DFT results

crystal, measured, theory, remark, ω_max(Γ) [cm^-1]
wurtzite ZnO, "highest zone-centre phonon = 552 cm⁻¹ (the silent B1 mode, at 10 K, by inelastic neutron scattering, on a single crystal)", DFT-PBEsol, without LO-TO splitting, 535